Computed values

Compound, Symmetry, measured, Method, Result
PbF2, Fm-3m, "band gap = 5.0 eV (CaF2 type, approximate)", HSE06, computed smallest valence-to-conduction band separation at the same k-point 5.86 eV
MgK2Te2, #72, -, HSE06, computed smallest valence-to-conduction band separation at the same k-point 3.32 eV; computed band gap including spin-orbit coupling 3.07 eV
CeFeP2O8, #147, -, HSE06, computed smallest valence-to-conduction band separation at the same k-point 2.78 eV
InS, I4/mmm, "InS (Pnnm): smallest direct gap = 2.44 eV (single crystal, 300 K, optical measurements)", r²SCAN, computed smallest valence-to-conduction band separation at the same k-point 1.40 eV
BaAs2F12, #2, -, r2SCAN+rVV10, computed smallest valence-to-conduction band separation at the same k-point 6.39 eV
Zn2HgCs2GeTe6, #15, -, HSE06, computed smallest valence-to-conduction band separation at the same k-point 1.28 eV
TaFrN2, #227, -, HSE06, computed smallest valence-to-conduction band separation at the same k-point 3.12 eV; computed band gap including spin-orbit coupling 3.04 eV; computed direct band gap with SOC 3.04 eV
MgBaO2, #152, -, HSE06, computed smallest valence-to-conduction band separation at the same k-point 4.82 eV
Ti2ZnLa2O8, #115, -, r²SCAN, computed smallest valence-to-conduction band separation at the same k-point 2.96 eV
Y2CaTe4, #74, -, HSE06, computed smallest valence-to-conduction band separation at the same k-point 1.19 eV; computed band gap including spin-orbit coupling 0.89 eV; computed direct band gap with SOC 0.89 eV
BaS4O13, #15, -, HSE06, computed smallest valence-to-conduction band separation at the same k-point 7.05 eV
C16H8N6, #14, -, HSE06, computed smallest valence-to-conduction band separation at the same k-point 3.02 eV; computed band gap including spin-orbit coupling 3.02 eV
AlN, #136, "AlN (F-43m): smallest direct gap = 5.93 eV (film, spectroscopic ellipsometry)", HSE06, computed smallest valence-to-conduction band separation at the same k-point 5.20 eV
RhY2SbO7, #74, -, HSE06, computed smallest valence-to-conduction band separation at the same k-point 3.25 eV; computed band gap including spin-orbit coupling 2.75 eV; computed direct band gap with SOC 3.24 eV
VNpPaO6, #163, -, HSE06, computed smallest valence-to-conduction band separation at the same k-point 2.22 eV
Mg2TeS, I-42d, -, HSE06, computed smallest valence-to-conduction band separation at the same k-point 3.40 eV; computed band gap including spin-orbit coupling 3.27 eV; computed direct band gap with SOC 3.27 eV